ordered Zr₀.₅Ti₀.₅Te₂ (P2/m); r²SCAN+D3(BJ); unit-cell parameter a: 6.635 angstrom; lattice constant b: 3.880 angstrom; c lattice constant: 6.735 angstrom; mass per unit volume: 6.220 g/cm3; mean NN distance: 2.805 angstrom; average distance d_avg from Zr to the 6 nearest atoms: 2.878 angstrom; vs observed: c = 6.55 Å (X-ray diffraction, on the paper's own axes)
K2AlF6 (P-3m1), at 10 GPa; r²SCAN; unit-cell parameter a: 5.345 angstrom; c lattice constant: 4.179 angstrom; mass per unit volume: 3.521 g/cm3; mean NN distance: 1.955 angstrom; minimum distance from F to its nearest neighbors: 1.778 angstrom; longest F–neighbour distance in the first coordination sphere: 1.778 angstrom
NaDyS2 (R-3m); PBEsol; unit-cell parameter a: 3.931 angstrom; c lattice constant: 19.72 angstrom; mass per unit volume: 4.711 g/cm3; mean NN distance: 2.760 angstrom; minimum distance from Dy to its nearest neighbors: 2.715 angstrom; longest Dy–neighbour distance in the first coordination sphere: 2.715 angstrom; vs observed: a = 3.978, c = 19.92 Å (α-NaFeO2 type, X-ray diffraction)
RuCoNiSi₆ (Imm2); r²SCAN; unit-cell parameter a: 3.777 angstrom; lattice constant b: 5.557 angstrom; c lattice constant: 11.48 angstrom; mass per unit volume: 5.338 g/cm3; mean NN distance: 2.319 angstrom; minimum distance from Si to its nearest neighbors: 2.300 angstrom
zinc-blende carborundum; PBE; unit-cell parameter a: 4.380 angstrom; vs observed: a = 4.35 Å (fcc)
Rb₂Ge₂SbBi (Cm); PBEsol; unit-cell parameter a: 7.284 angstrom; lattice constant b: 4.231 angstrom; c lattice constant: 13.34 angstrom; mass per unit volume: 5.228 g/cm3; mean NN distance: 3.026 angstrom; average distance d_avg from Ge to the 3 nearest atoms: 2.776 angstrom
Ag₃GeS₄ (I-42m); r²SCAN; unit-cell parameter a: 5.657 angstrom; c lattice constant: 11.18 angstrom
Y₄HfRh₅ (P4/mmm), under uniaxial strain of +1.5% in the [001] direction; r²SCAN; unit-cell parameter a: 3.324 angstrom; c lattice constant: 17.66 angstrom; mass per unit volume: 8.922 g/cm3; mean NN distance: 2.891 angstrom; minimum distance from Hf to its nearest neighbors: 2.795 angstrom; longest Hf–neighbour distance in the first coordination sphere: 2.795 angstrom